Computed values

DFT-r2SCAN gives BaPtC3 in P-3m1 a volume of 17.3 Å³/atom.
DFT-PBE gives cobalt diphosphide (CoP$_{2}$) in Pnnm (spin-restricted) a shear modulus of 113 GPa and a Young's modulus of 276 GPa.
DFT-r2SCAN predicts that AgCuLa$_{2}$Sb$_{4}$ in P$\bar{4}$m2 has a shear modulus of 32 GPa and a Young's modulus of 82 GPa.
DFT-PBEsol predicts that Pd$_{3}$Sc in Pm$\bar{3}$m (in the TiPd$_{3}$ lattice) (remark: without LO-TO splitting) has a highest zone-center phonon of 250 cm-1.
In the lab, InN (P63mc) at ambient pressure shows a volume of 15.39 Å³/atom (diffraction). r2SCAN+D3(BJ) gives indium mononitride (InN) (P = 15 GPa) a volume of 14.2 Å³/atom.
DFT-r2SCAN gives Al$_{4}$AuPt in P4/mmm a least plasma energy over polarisations of 7.61 eV, a share of sunlight that a flat surface absorbs of 21 %, a plasmonic quality −ε1/ε2 at 633 nm of 4.05, a reflectance at 633 nm of 88 % and a transmittance of daylight through a film 10 nm thick of 65 %.
DFT-PBEsol gives ordered Ge$_{0.375}$Sn$_{0.25}$Si$_{0.375}$ in Cm a computed band gap of 0.00 eV.
DFT-r2SCAN predicts that Al$_{2}$CuFe in I4/mmm has a volume of 12.8 Å³/atom.
G0W0 with the Bethe-Salpeter equation (from r2SCAN) predicts that LiMg2AlF8 in Cmm2 has a computed optical gap by G0W0 and the Bethe-Salpeter equation of 11.32 eV, an energy of the lowest direct exciton by G0W0 and the Bethe-Salpeter equation of 11.32 eV and a computed binding energy of the exciton that the optical gap counts of 1.43 eV.
PET-OMat-S (machine-learned potential) predicts that AuMgP in P$\bar{6}$2m has a lowest optical phonon at the zone centre (negative if imaginary) of -70.67 cm⁻¹.
In the lab, unstrained TiO2 (I41/amd) shows a volume of 11.17 Å³/atom (diffraction). Buckingham (force field) predicts that anatase titanium(IV) oxide ((110)-plane biaxial strain: +1.5%) has a volume of 11.5 Å³/atom.
r2SCAN+U predicts that Ba$_{4}$MnO$_{5}$ in P$\bar{1}$ has a density of 5.88 g/cm³ and an energy above competing phases of 37 meV/atom.
Experimentally, CaMgSiO4 (Pnma) has a formation enthalpy of -2262.7 kJ/mol, or -3.3502 eV/atom (monticellite, 298.15 K). DFT-r2SCAN predicts that monticellite (calcium magnesium orthosilicate) in Pnma has a formation energy of -3.22 eV/atom.
PET-OMat-S+D3(BJ) (machine-learned potential) predicts that a sheet of 3R-MoSe2 in R3m (3 layers) has a cleavage energy of 0.56 J/m2.
a learned potential, on a structure that the potential relaxed and DFT didn't gives C20Sb3O2F5 in P1 a volume by a learned potential, on a structure that it relaxed and DFT didn't of 12.71 Å³ per atom, a formation energy by a learned potential, on a structure that it relaxed and DFT didn't of -0.667 eV per atom and an energy above rivals by a learned potential, on a structure that it relaxed and DFT didn't of 42 meV per atom.
GW (G₀W₀@r2SCAN) predicts that strontium gallium tantalate (Sr$_{2}$GaTaO$_{6}$) in I4/m has a computed band gap of 6.32 eV.
DFT-PBEsol gives YScInN3 in P3m1 a computed smallest direct gap of 1.973 eV.
r2SCAN+U predicts that NaNi$_{2}$O$_{6}$Te in C2 has a computed least direct gap of 0.81 eV.
DFT-PBEsol predicts that As$_{2}$Ga$_{2}$PSb in Cm has a volume of 23.8 Å³/atom.
DFT-r2SCAN predicts that 2H-metallic silver ((0001)-plane biaxial strain: +0.5%) (remark: without LO-TO splitting) has a highest zone-center phonon of 167 cm-1.
r2SCAN+rVV10 gives GaHf2GeTe2 in P-4m2 a volume of 21.0 Å³/atom.
PBEsol on HSE06 bands with spin–orbit coupling gives rock-salt SrS in Fm-3m an electron mobility at 300 K (mean over directions) of 55.30 cm²/(V s).
DFT-HSE06 gives AlLaO$_{6}$PbTi in R3 a computed least direct gap of 3.95 eV and a computed band gap with spin-orbit coupling of 3.72 eV.
PET-OMAD-S (machine-learned potential) gives ordered Rb$_{0.75}$Na$_{0.25}$Br in Pm$\bar{3}$m a bulk modulus of 15 GPa.
DFT-r2SCAN predicts that F$_{7}$KLu$_{2}$ in Cmmm has a magnetic moment of 0.00 μB/atom.
DFT-PBEsol gives defect chalcopyrite mercury gallium sulfide a lowest optical phonon at the zone centre (negative if imaginary) of 59.33 cm⁻¹, a mean lattice thermal conductivity at 300 K of 3.096 W/(m K), a lattice thermal conductivity across the c axis at 300 K of 3.026 W/(m K) and a mean lattice thermal conductivity at 300 K with a single isotope of each element of 3.120 W/(m K).
DFT-r2SCAN predicts that AcF$_{4}$La$_{3}$O$_{4}$ in R3m has a highest vibration at Γ, without the longitudinal shift of 525 cm⁻¹, a strongest Raman line between 120 and 400 cm⁻¹ of 361 cm⁻¹, a scattering efficiency of the strongest Raman line between 120 and 400 cm⁻¹ of 91.4 10⁻⁹ per cm and steradian, a scattering efficiency of all the Raman lines between 120 and 400 cm⁻¹, longitudinal ones aside of 298.9 10⁻⁹ per cm and steradian and a share of the strongest Raman line between 120 and 400 cm⁻¹ in the spectrum's area of 25 %.
DFT-r2SCAN predicts that B$_{11}$CRb$_{2}$ in P4mm has an energy above competing phases of 14 meV/atom and a cohesive energy of 5.56 eV/atom.
DFT-r2SCAN predicts that Co$_{4}$Ge$_{2}$P$_{7}$S$_{3}$ in P1 has a density of 4.80 g/cm³, an energy above competing phases of 112 meV/atom and a cohesive energy of 4.09 eV/atom.
PET-OMat-S+D3(BJ) (machine-learned potential) predicts that GaN$_{3}$Y$_{2}$ in R3 has a volume of 15.4 Å³/atom.
Experiment gives IO2 (P21/c) a density of 4.97 g/cm³. DFT-r2SCAN gives diiodine tetroxide (IO$_{2}$) in P2$_{1}$/c a density of 5.27 g/cm³, an energy above competing phases of 20 meV/atom and a cohesive energy of 2.50 eV/atom.
DFT-PBEsol predicts that VNbCN in P3m1 has an elastic constant C13 of 173.8 GPa, an elastic constant C33 of 650.7 GPa, an elastic constant C44 of 104.5 GPa, a Drude plasma energy (mean over directions) of 4.524 eV, a Drude plasma energy (in the basal plane) of 4.495 eV and a Drude plasma energy (along c) of 4.581 eV.